Computed values

r²SCAN gives YRh2Sn (P63/mmc) a permittivity at 633 nm (ε1) of -5.9 and a permittivity at 633 nm (ε2) of 17.
r2SCAN+rVV10 predicts that Sr2LaZn2As4 (C2/m) has an elastic constant (C44) of 37.2 GPa, an elastic constant (C55) of 33.5 GPa, an elastic constant (C66) of 38.2 GPa, an elastic constant (C15) of 4.7 GPa, an elastic constant (C25) of -1.9 GPa and an elastic constant (C35) of 5.6 GPa.
r²SCAN gives Cd4Al6O13 (Iba2) a net moment of 0.00 μB per atom.
r2SCAN+rVV10 predicts that InI (Cmcm) has a volume of 36.0 Å³ per atom. As measured, InI (Cmcm) has a volume of 37.20 Å³/atom (diffraction).
PBEsol gives V2InC (P63/mmc) a volume of 13.0 Å³ per atom.
HSE06 predicts that ZnInVO4F2 (Pna21) has a calculated least direct gap of 4.73 eV, a density of 4.82 g/cm³ and an energy above competing phases of 16 meV/atom.
r2SCAN+U+rVV10 gives CuS2O6F2 (P-1) a mean Bader charge (Cu) of 1.43 e, a mean Bader charge (S) of 4.10 e, a mean Bader charge (O) of -1.36 e and a mean Bader charge (F) of -0.72 e.
HSE06 predicts that CoSi3P3(100) (P21) (top layer half a plane of Si, then P, from the bulk band edges) has a surface electron affinity of 3.91 eV.
r2SCAN+rVV10 predicts that C2H4N2O4 (P-1) has a shear modulus of 6.6 GPa, a Young's modulus of 17.3 GPa, a Poisson ratio of 0.32, a density of 1.79 g/cm³, a hydrostatic bulk modulus of 14.8 GPa and a universal anisotropy index of 6.6.
r²SCAN predicts that Pd8In2Se (P4/mmm) has a bulk modulus of 152 GPa.
r²SCAN predicts that Mg2CrTi3S8 (R-3m) has an energy of formation of -1.49 eV per atom.
r2SCAN+rVV10 predicts that In2Te3 (C2/m) has a bulk modulus of 20 GPa.